First-principles data

NbScC₂ (R-3m, no. 166), neutral scandium vacancy defect (VSc), under +1% of biaxial strain in the (0001) plane ({111} on the underlying cubic axes), 28-atom cell by DFT (PBE) -> density of states within about 0.4 eV of the Fermi level 0.323 states/eV per atom
Sn₂BaH(11-20) (P3m1, no. 156) by r²SCAN+rVV10 -> work function 3.49 eV
hcp Cd (P6₃/mmc, no. 194), -0.8% uniaxial strain along [0001] by PET-OMat-S (machine-learned potential) (remark: doubtful: it relaxed to a cell whose proportions differ from the given one's by over 8%; without LO-TO splitting) -> top optical phonon 106 cm⁻¹
MoP (P-6m2), -0.5% uniaxial strain along [11-20] by PET-OMAD-S (machine-learned potential) (remark: without LO-TO splitting) -> top optical phonon 402 cm⁻¹ [measured: unstrained MoP (P-6m2): highest zone-centre phonon = 409 cm⁻¹ (single crystal, Raman at room temperature)]
MgPd6SnB (P4/nmm) by a learned potential, quasi-harmonic to first order, on a structure that the potential relaxed and DFT didn't -> thermal expansion along c at 300 K by a learned potential 11.0 10⁻⁶/K
Pt₃SSe₅ (P31m, no. 157), freestanding sheet, 1 layer by PBE+D3(BJ) -> cleavage energy 0.63 J/m²
Zn₅La (P6/mmm, no. 191) by r2SCAN meta-GGA -> energy of formation -0.35 eV per atom [measured: formation enthalpy = -188 kJ/mol (at 298 K, by solution calorimetry in tin)]
Sr3As14 (P21/c) by HSE06 hybrid DFT -> calculated least direct gap 1.74 eV
WBa₃O₃N₂ (I4cm, no. 108), temperature: 300 by Boltzmann equation in PET-MAD, on a structure that the potential relaxed and DFT didn't -> mean lattice thermal conductivity at 300 K by the Boltzmann equation in a learned potential 1.06 W/(m K), lattice thermal conductivity in its best direction at 300 K by the Boltzmann equation in a learned potential 1.06 W/(m K), lattice thermal conductivity in its worst direction at 300 K by the Boltzmann equation in a learned potential 1.06 W/(m K), ratio of the best direction's lattice thermal conductivity to the worst's at 300 K by the Boltzmann equation in a learned potential 1.00, mean lattice thermal conductivity with one isotope of each element at 300 K by the Boltzmann equation in a learned potential 1.06 W/(m K), mean width of the phonons, as a share of their frequency, at 300 K by the Boltzmann equation in a learned potential 6.6 %
Ag₃Ti₄Zr₂ (I4/mmm, no. 139) by r2SCAN meta-GGA -> energy of formation -0.05 eV per atom
P2O5 (Fdd2) by r2SCAN meta-GGA -> electronic permittivity 2.43, lowest optical vibration at Γ 85 cm⁻¹, highest vibration at Γ, with the longitudinal shift 1410 cm⁻¹, mean frequency of the polar vibrations 445 cm⁻¹
LiBi (P4/mmm) by r2SCAN meta-GGA -> density 7.48 g/cm³, energy above competing phases 20 meV/atom, states at Fermi level 0.31 per eV per atom [measured: density = 7.43 g/cm³ (tetragonal, X-ray)]